Compound & Space group & System & experiment & Theory & Remark & Result \\
\hline
monoclinic MgSbO2Br & P2_1/m & - & - & r²SCAN+rVV10 & - & nearest neighbours (Sb–O) 2.02 Å; nearest neighbours (Mg–O) 2.06 Å; nearest neighbours (Mg–Br) 2.60 Å \\
orthorhombic Ca2Bi2O7 & Imma & - & - & r²SCAN & - & elastic constant (C11) 238 GPa; elastic constant (C12) 85.3 GPa; elastic constant (C13) 67.6 GPa; elastic constant (C22) 202 GPa; elastic constant (C23) 75.6 GPa; elastic constant (C33) 201 GPa \\
triclinic CH7N7O4 & P-1 & - & - & r²SCAN+rVV10 & - & hydrostatic bulk modulus 16.2 GPa \\
TiSi2-type titanium digermanide & - & - & - & r²SCAN & - & reflectance (450 nm) 56 %; reflectance (550 nm) 52 %; reflectance (633 nm) 52 %; reflectance (650 nm) 52 % \\
BaAg2SiS4 & I222 & - & - & r²SCAN+rVV10 & - & energy of formation -1.1 eV per atom \\
ZnWO4 & P2/c & interstitial O & - & HSE & further charges may be stable & transition level above valence band (+1/0) 1.31 eV; transition level below conduction band (+1/0) 3.08 eV; transition level above valence band (0/-2) 3.32 eV; transition level below conduction band (0/-2) 1.07 eV \\
orthorhombic Bi2HfS5 & Cmcm & - & - & r²SCAN+rVV10 & - & field gradient Vzz (Bi) -20.1 ×10²¹ V/m²; field gradient's asymmetry (Bi) 0.83; quadrupole coupling size (Bi) 206 MHz; highest NQR line (Bi) 32.3 MHz; field gradient Vzz (Hf) 17.4 ×10²¹ V/m²; field gradient's asymmetry (Hf) 0.65 \\
rhombohedral Sr2RhIr3 & R-3m & - & - & r²SCAN & - & net moment 0.0 μB per atom \\
MgTiIr2 & Fm-3m & at 300 K & - & r²SCAN & - & median free path (heat carriers) 140 nm; median speed (heat carriers) 2.7 km/s; median lifetime (heat carriers) 54 ps \\
orthorhombic Ta2O5 (tantala) & Cmmm & +3.6% shear strain between [001] and [100] & unstrained Ta2O5 (Amm2): band gap 4.0 eV (powder, diffuse reflectance) & HSE & - & calculated smallest direct gap 4.218 eV; energy relative to the unstrained cell 3.790 meV/atom; shear stress 2.457 GPa \\
(100)-oriented orthorhombic TaIrAl surface & Cmcm & - & - & r²SCAN & - & work function 4.3 eV \\
m-hafnia & - & complex formed by Ba incorporated on the Hf sublattice and Al incorporated on the Hf sublattice (Ba_Hf–Al_Hf) & - & HSE & the host may rearrange around Al_Hf–Ba_Hf(0); shallow levels aren't counted & highest stable charge 0 e \\
Pd8Ga2Bi & C2/m & - & - & HSE & - & density of states within about 0.4 eV of the Fermi level 0.318 states/eV per atom \\
tetragonal GaSi2PO2N4 & I-42d & - & - & r²SCAN & - & energy of formation -1.4 eV per atom \\
tetragonal SrLu2H4O2 & I4/mmm & - & - & r²SCAN, without spin-orbit coupling, over all directions & - & mean electron mass 0.87 electron masses \\
tetragonal LaCuGa6 & P4/mmm & on the lattice of LaAgGa6 & - & HSE & - & density of states within about 0.2 eV of the Fermi level 0.186 states/eV per atom \\
La2Pd2Ga & Immm & - & - & r²SCAN & - & interband ε2 (0.5 eV) 44; interband ε2 (0.75 eV) 36; interband ε2 (1 eV) 36; interband ε2 (1.25 eV) 29; interband ε2 (1.5 eV) 25; interband ε2 (2 eV) 19 \\
cubic Cs2RbIrBr6 & Fm-3m & - & - & r²SCAN+rVV10 & - & mean Bader charge (Cs) 0.87 e; mean Bader charge (Rb) 0.82 e; mean Bader charge (Ir) 0.74 e; mean Bader charge (Br) -0.55 e \\
Ta4Pt4SiGe3 & Pm & - & - & PET-OMAD-S (machine-learned potential) & - & shear modulus (Hill average) 42.20 GPa; Young's modulus (Hill average) 118.0 GPa; highest zone-centre vibration of the computed cell 424.6 cm⁻¹; Poisson's ratio (Hill average) 0.398; longitudinal speed of sound in a polycrystal 3.990 km/s; transverse speed of sound in a polycrystal 1.646 km/s \\
tetragonal CaCu2F12 & P-4m2 & - & - & r²SCAN+rVV10 & - & mean Bader basin volume (Ca) 11.8 Å³; mean Bader basin volume (Cu) 5.8 Å³; mean Bader basin volume (F) 13.5 Å³ \\
MgTaCoIr & F-43m & - & - & r²SCAN & - & permittivity at 633 nm (ε1) 15; permittivity at 633 nm (ε2) 20 \\
tetragonal Y4Mg3Ga & P4/mmm & - & - & r²SCAN & - & energy of formation -0.3 eV per atom \\
monoclinic Ac4RhIr2 & C2/m & - & - & r²SCAN & - & interband ε2 (3 eV) 16; interband ε2 (5 eV) 5.8 \\
orthorhombic CsMgAgO2 & Cmme & - & - & HSEsol & - & calculated band gap 2.4 eV \\